With MACE-MPA-0 (machine-learned potential), we obtain for WMn2 (Fd-3m, no. 227) a mean atomic volume of 13 A^3/atom. Measurements on Ta2C (P-3m1) find a volume of 13.77 Å³/atom (293 K, diffraction). With LAK, we obtain for α-tantalum hemicarbide (P-3m1, no. 164) a mean atomic volume of 14 A^3/atom. With r2SCAN+rVV10, we obtain for Cs3RbNp2Se6 (C2/m, no. 12) a mean atomic volume of 35 A^3/atom. Calculations on Bi2Ir2O7 (Fd-3m) with r2SCAN meta-GGA yield a mean atomic volume of 13 A^3/atom. With r2SCAN+rVV10, we obtain for BiGaSe3 (P21/m, no. 11) a mean atomic volume of 29 A^3/atom. With r2SCAN meta-GGA, we obtain for NbSi (Pnma, no. 62) a mean atomic volume of 15 A^3/atom. Calculations on WTa2V3C3 (P3m1, no. 156) with DFT-LDA yield a mean atomic volume of 12 A^3/atom. With r2SCAN meta-GGA, we obtain for NaAg2PdCl8 (P2/m, no. 10) a mean atomic volume of 24 A^3/atom.